DFT results

LuIrSn (space group No. 189) by r2SCAN+rVV10 => calculated electronic band gap 0.0 eV
Rb₃NiO₃ (space group No. 102) by r2SCAN => density 3.69 g/cm3, E_compound − E_competing phases 90 meV atom⁻¹, energy of cohesion 3.41 eV/atom
Sr3Mg2Cu2P4 (space group P-3m1) by DD-r2SCANH with spin-orbit coupling => DD-r²SCANH direct–fundamental gap difference Eg,dir − Eg 0.79 eV
NaPd₂In (space group No. 139), temperature: 300 by self-consistent phonons (a learned potential corrected by PBEsol, on DFT's structure as the potential relaxed it when warm) => lowest static phonon frequency in the superlattice at 300 K (SCPH, PBEsol-corrected potential) 32 1/cm, static ω_min of the cell-doubling modes (SCPH, 300 K, PBEsol-corrected potential) 32 1/cm, static SCPH frequency of the lowest Γ-point optical mode at 300 K with a PBEsol-corrected potential 105 1/cm, SCPH anharmonicity parameter σ at 300 K with a PBEsol-corrected interatomic potential 0.25, V(300 K) from SCPH with a PBEsol-corrected MLIP 17.01 A^3/atom, SCPH phonon free energy at 300 K using a machine-learned potential corrected to PBEsol -35.7 meV atom⁻¹
Cs₂TlBiF₆ (space group No. 225) by r2SCAN => bulk elastic modulus 33 GPa
KZnScSe₃ (space group No. 11) by HSE06 => calculated minimum direct energy gap 2.60 eV
zinc-blende CdTe (space group F-43m) by PBEsol => cell volume per atom 34 A^3/atom [measured: volume 34.01 Å³/atom (diffraction)]
Ta₂WOs₅B₂ (space group No. 127) by PBE => heat of formation -0.3 eV/atom
TlMn₃AlO₈ (space group No. 166) by HSE06 => calculated minimum direct energy gap 3.02 eV
ScSiO₂(PO₄) (space group No. 1) by HSE06 => calculated electronic band gap 7.0 eV
Ba2ZnSi3 (space group P-6m2) by r2SCAN+rVV10 => density 4.56 g/cm3, E_compound − E_competing phases 73 meV atom⁻¹, energy of cohesion 3.88 eV/atom, Fermi-level density of states 0.49 per eV per atom
Na₂Pd₃O₄ (space group No. 71) by r2SCAN, averaged at 300 K => mean hole effective mass mh* 0.84 m₀
RhBr2Cl (space group Fddd) by r2SCAN+rVV10 => calculated electronic band gap 1.7 eV
Cr₂WMoO₈ (space group No. 5) by r2SCAN => density 5.04 g/cm3, E_compound − E_competing phases 213 meV atom⁻¹, energy of cohesion 5.72 eV/atom
SiGe alloy (Ge fraction: 25%, dopant: Ga, doping level: 10^19.5/cm³, growth temperature: 900 °C) by HSE (25% exact exchange in Si, 33% in Ge) => acceptor level measured from the valence-band edge 0.0410 eV
PbF2 (space group P-62m) by r2SCAN+rVV10 => heat of formation -2.6 eV/atom [measured: PbF2 (orthorhombic, Pnma): formation enthalpy -664 kJ/mol]